## tetragonal ordered Nb$_{0.25}$Ta$_{0.75}$ in P4/mmm, in the NbMo$_3$ lattice
DFT (PBEsol) results
density of states within about 0.2 eV of the Fermi energy: 1.241 states/eV per atom
average v$_F$: 5.764 10⁵ m/s
polarization-averaged intraband plasma energy: 9.731 eV
free-carrier plasma energy in the ab plane: 9.706 eV
bare c-axis plasma frequency ω$_p$,c: 9.781 eV
product of resistivity and electron mean free path, averaged over directions: 3.867 10⁻¹⁶ Ω m²

## tantalum sulfide (TaS$_2$), 2D sheet, bilayer, 0° twist, S atop S
PBE+D3(BJ) results
density of states within about 0.2 eV of the Fermi energy: 0.750 states/eV per atom
bilayer binding energy: 0.363 J/m2

## hexagonal Ti$_2$CGe in P6$_3$/mmc, in the Ti$_2$CS lattice
DFT (PBEsol) results
remark: doubtful
density of states within about 0.2 eV of the Fermi energy: 0.595 states/eV per atom

## orthorhombic intermetallic RuNi$_3$ in Pmmn
DFT (PBE) results
density of states within about 0.2 eV of the Fermi energy: 1.803 states/eV per atom

## orthorhombic intermetallic CaSn in Cmcm
DFT (LDA) results
density of states within about 0.2 eV of the Fermi energy: 0.534 states/eV per atom

## body-centered tetragonal In, uniaxially strained by +1.2% along [100]
DFT (LDA) results
density of states within about 0.2 eV of the Fermi energy: 0.428 states/eV per atom
average v$_F$: 15.46 10⁵ m/s
polarization-averaged intraband plasma energy: 11.04 eV
product of resistivity and electron mean free path, averaged over directions: 6.735 10⁻¹⁶ Ω m²
measured: unstrained In (I4/mmm): plasma energy = 10.9 eV (unrestricted Drude plus two-Lorentz fit)

## trigonal intermetallic IrRhPt$_2$ in P3m1
DFT (LDA) results
density of states within about 0.2 eV of the Fermi energy: 1.409 states/eV per atom
average v$_F$: 3.550 10⁵ m/s

## fcc Al, +1.6% isotropic strain within the (111) plane
DFT (LDA) results
density of states within about 0.2 eV of the Fermi energy: 0.389 states/eV per atom
average v$_F$: 14.87 10⁵ m/s
polarization-averaged intraband plasma energy: 12.58 eV
free-carrier plasma energy in the ab plane: 12.74 eV
bare c-axis plasma frequency ω$_p$,c: 12.24 eV
product of resistivity and electron mean free path, averaged over directions: 4.957 10⁻¹⁶ Ω m²
measured: unstrained Al (Fm-3m): plasma energy = 12.5 eV (Drude fit to optical data), plasma energy = 14.98 eV, plasma energy = 12.5 eV (by fitting optical data), product of resistivity and mean free path = 7.6 10⁻¹⁶ Ω m² (single crystal, by Fuchs' model, residual resistivity against thickness)

## trigonal HfSiCSn in P3m1
DFT (PBEsol) results
density of states within about 0.2 eV of the Fermi energy: 0.569 states/eV per atom
average v$_F$: 2.863 10⁵ m/s

## tetragonal intermetallic Ta$_2$RuCu in P4mm
r2SCAN+D3(BJ) results
density of states within about 0.2 eV of the Fermi energy: 0.421 states/eV per atom
average v$_F$: 4.267 10⁵ m/s

## alpha-Hf
DFT (PBEsol) results
density of states within about 0.2 eV of the Fermi energy: 0.797 states/eV per atom
polarization-averaged intraband plasma energy: 4.236 eV
free-carrier plasma energy in the ab plane: 4.157 eV
bare c-axis plasma frequency ω$_p$,c: 4.390 eV
product of resistivity and electron mean free path, averaged over directions: 13.58 10⁻¹⁶ Ω m²
basal-plane resistivity scaling figure of merit (ρ$_{0λ}$): 14.99 10⁻¹⁶ Ω m²

## rutile OsO$_2$, in the RhO$_2$ lattice
DFT (PBEsol) results
density of states within about 0.2 eV of the Fermi energy: 0.608 states/eV per atom